A random alloy of Cu2Cd0.75Mn0.25SiSe4 in Pmn21 was studied in r²SCAN, where its atomic volume equals 22.2 Å^3/atom. Within r²SCAN, tetragonal W8Al in I4/mmm is found to have an atomic volume of 15.8 Å^3/atom. orthorhombic Al2GeSb2 in Imm2 was studied in r²SCAN+rVV10, where its atomic volume equals 27.9 Å^3/atom. triclinic AgPdF6 in P-1 was studied in r²SCAN, where its atomic volume equals 13.3 Å^3/atom. Within r²SCAN+U, orthorhombic LiMn3F7 in Cmcm is found to have an atomic volume of 11.6 Å^3/atom. orthorhombic Cs2TlScS4 in Fddd was studied in r²SCAN+rVV10, where its atomic volume equals 33.7 Å^3/atom. orthorhombic Y3RhC4 in Immm was studied in r²SCAN+rVV10, where its atomic volume equals 13.8 Å^3/atom. Within PET-OMAD-S (machine-learned potential), orthorhombic Au7Cu2In2 in Immm ((001) plane strained biaxially by +3%) is found to have an atomic volume of 17.7 Å^3/atom. cubic dinickel silicide in Fm-3m was studied in r²SCAN, where its atomic volume equals 12.1 Å^3/atom. When Ni2Si (P63/mmc) is measured, the volume is 10.51 Å³/atom (diffraction). Bi2Rh in C2/m was studied in HSE, where its atomic volume equals 24.5 Å^3/atom. As measured, Bi2Rh (P21/c) has a volume of 24.14 Å³/atom (diffraction). Li3BiZn2O6 in C2/m was studied in r²SCAN+rVV10, where its atomic volume equals 9.9 Å^3/atom. orthorhombic LaRh2Ge in Cmcm was studied in r²SCAN, where its atomic volume equals 19.6 Å^3/atom. Within r²SCAN, schaurteite (Ca3Ge(SO4)2(OH)6·3H2O) is found to have an atomic volume of 9.6 Å^3/atom. When it is measured, the volume is 9.71 Å³/atom (296 K, diffraction). tetragonal KTlS2 in I4/mcm was studied in r²SCAN, where its atomic volume equals 26.4 Å^3/atom. Within r²SCAN+U+rVV10, monoclinic V2OF7 in Cm is found to have an atomic volume of 14.1 Å^3/atom. tetragonal CuMnI4 in I-4 was studied in r²SCAN+U+rVV10, where its atomic volume equals 35.1 Å^3/atom. Within r²SCAN, rhombohedral Pt3Cu2 in R-3m (under an applied pressure of 16 GPa) is found to have an atomic volume of 13.1 Å^3/atom. Within r²SCAN, LaMn4Al8 in I4/mmm is found to have an atomic volume of 16.2 Å^3/atom. Within r²SCAN, triclinic CaAgTe2 in P1 is found to have an atomic volume of 29.6 Å^3/atom. Ti2Te in P63/mmc was studied in r²SCAN+SOC, where its atomic volume equals 20.2 Å^3/atom. Within r²SCAN+U+rVV10, monoclinic Cs4CoCl6 in Cc is found to have an atomic volume of 36.7 Å^3/atom. Within HSE12s, tetragonal Au2AgSn in P4/mmm is found to have an atomic volume of 19.3 Å^3/atom. Within r²SCAN+rVV10, monoclinic TlThSe2Cl in P2_1/m is found to have an atomic volume of 33.0 Å^3/atom. Within r²SCAN, monoclinic Sr2Ca(BO3)2 in C2/c is found to have an atomic volume of 13.0 Å^3/atom.